At the DFT-r2SCAN level, Bi₂TiO₅ (Cmc2₁, No. 36) (temperature: 300) shows a r2SCAN Boltzmann-transport lattice thermal conductivity κ_l along the best-conducting direction at room temperature of 1.65 W/m·K, a minimum principal component of κ_ph(300 K) from the BTE at the r²SCAN level of 1.10 W/m·K, a κ_L anisotropy (max/min) at room temperature from the r²SCAN phonon BTE of 1.51 and a direction-averaged phonon thermal conductivity of the isotopically pure crystal at room temperature from the Boltzmann transport equation with r2SCAN of 1.35 W/m·K. At the DFT-PBEsol level, a neutral F vacancy in CsKNiF6 (F-43m) (36-atom cell, from the pure elements) shows a defect formation energy of 2.04 eV. According to r2SCAN+rVV10, AgMo₆Se₈ (R-3, No. 148) has a volume of 20.4 A^3/atom. At the r2SCAN+D4 level, PH2F3 (Cmc21) shows a calculated density of 2.24 g/cm³. At the WC level, CsAu (Pm-3m, No. 221) (biaxially strained by +1.2% in the (110) plane) (remark: doubtful) shows a CBM effective mass of 0.21 m_e. At the DFT-r2SCAN level, ScPtP (Pnma, No. 62) shows a width of the energy window where the principal components of Re ε differ in sign of 0.00 eV, a chroma of 2, a lightness in CIE L*a*b* colour space of 76, a CIELAB red–green component of -1, a yellowness (b*) of 1 and a solar-weighted absorptance of a planar surface of 52 %. According to r2SCAN+U, NiMnF4 (P21/c) has a net magnetization of 0.00 Bohr magnetons per atom. In the lab, SiC (F-43m) at ambient pressure shows a volume of 10.35 Å³/atom (diffraction). According to Tersoff (force field), 3C-SiC (F-43m, No. 216) (under 20 GPa) has a volume of 9.6 A^3/atom. At the DFT-PBEsol level, ScYAl₂N₄ (R3m, No. 160) shows a lowest ω_opt(Γ) (< 0 if imaginary) of 130.1 cm-1, a κ_l,avg (300 K) of 7.629 W/m·K, a κ_L perpendicular to c at room temperature of 8.210 W/m·K and an average lattice thermal conductivity of the isotopically pure crystal at room temperature of 7.631 W/m·K. According to r2SCAN+U, AgMnCl₄ (Fdd2, No. 43) has a site magnetic moment (max.) of 4.35 Bohr magnetons, a saturation magnetization of 0.34 T, a magnitude of the spin polarisation P at the Fermi energy of 96 % and an energy gain of the FM state over the most stable alternative spin configuration of 7 meV per magnetic atom. At the DFT-r2SCAN level, Na2BaRuO5 (I4/mcm) shows a site magnetic moment (max.) of 0.71 Bohr magnetons, a saturation magnetization of 0.17 T, a magnitude of the spin polarisation P at the Fermi energy of 100 % and an energy gain of the FM state over the most stable alternative spin configuration of 4 meV per magnetic atom. According to DFT-HSE06, Cs4Au2BiP (Amm2) has a calculated minimum direct band gap of 1.71 eV. At the DFT-PBE level, fluorite-type ScH2 (Fm-3m) shows a near-Fermi-level density of states (DOS, window half-width ≈ 0.2 eV) of 0.241 states/eV per atom and a mean Fermi velocity ⟨v_F⟩ of 5.490 10⁵ m/s. At the DFT-r2SCAN level, MgAlV₃N₅ (P3m1, No. 156) shows a site magnetic moment (max.) of 0.20 Bohr magnetons, a saturation magnetization of 0.07 T, a magnitude of the spin polarisation P at the Fermi energy of 59 % and an energy gain of the FM state over the most stable alternative spin configuration of 1 meV per magnetic atom. At the PBEsol+D3 level, InB3P4 (P-4m2) (remark: doubtful: it includes the strain energy of another functional's geometry) shows an enthalpy of formation of -0.16 eV/atom. At the r2SCAN+rVV10 level, CsAsO₂ (Pc, No. 7) shows a net magnetization of 0.00 Bohr magnetons per atom. At the DFT-PBE level, HfTaCN (P4/mmm, No. 123) (in the unit cell of TiTaCN) shows a near-Fermi-level density of states (DOS, window half-width ≈ 0.2 eV) of 0.278 states/eV per atom and a mean Fermi velocity ⟨v_F⟩ of 9.887 10⁵ m/s. At the DFT-r2SCAN level, CaCN₂ (R-3m, No. 166) shows a CBM effective mass of 0.61 m_e. At the r2SCAN, averaged at 300 K level, LiTlSe (Pnma, No. 62) shows an average hole effective mass of 0.62 m_e. In experiments on MoF3 (distorted ReO3 type, R-3c), the ordered moment is 3 μB (for Mo). According to r2SCAN+U, MoF3 (R32) has a site magnetic moment (max.) of 1.74 Bohr magnetons, a saturation magnetization of 0.00 T and an energy gain of the FM state over the most stable alternative spin configuration of -30 meV per magnetic atom. According to DFT-r2SCAN, Cs2Al2As2O7 (Imm2) has a calculated density of 3.94 g/cm³, a signed distance to the hull of all other phases (positive above) of -44 meV atom⁻¹ and a cohesive energy of 4.94 eV/atom. According to DFT-PBE, ordered Zn₀.₅Hg₀.₅S (P-4m2, No. 115) has a ZnS–HgS mixing energy (F-43m endmembers as reference) of 20.45 meV atom⁻¹. According to DFT-r2SCAN, Ba₂Mo₅O₆N₃ (P-4m2, No. 115) has a calculated density of 7.35 g/cm³, a cohesive energy of 5.79 eV/atom and a DOS at the Fermi level of 0.34 per eV per atom. At the optB86b-vdW level, Sn₂OS (P4/nmm, No. 129) shows an enthalpy of formation of -0.92 eV/atom.